[r2SCAN+rVV10] BeHI [#33]: D_calc = 3.89 g/cm3, decomposition energy (negative if stable) = 47 meV atom⁻¹, cohesive energy of the solid = 2.90 eV/atom
[r2SCAN+rVV10] CdI2 [#166]: average volume per atom = 35.9 Å^3/atom [experiment: CdI2 (P3m1): volume 35.47 Å³/atom (diffraction)]